Computed values

Formula  Space group  Functional  Total magnetic moment per atom [μB per atom]  observed
LaFeO3  P4mm, no. 99  r2SCAN+U  0.00  LaFeO3 (orthorhombic perovskite, Pnma): saturation moment per atom 0.0088 μB (single crystal, in a saturating field, weak ferromagnetic moment of canted antiferromagnet, bulk)
Fe3Co  P4/nmm  r2SCAN meta-GGA  2.48  Fe0.75Co0.25 (alloy, Im-3m): saturation moment per atom 2.45 μB (magnetization)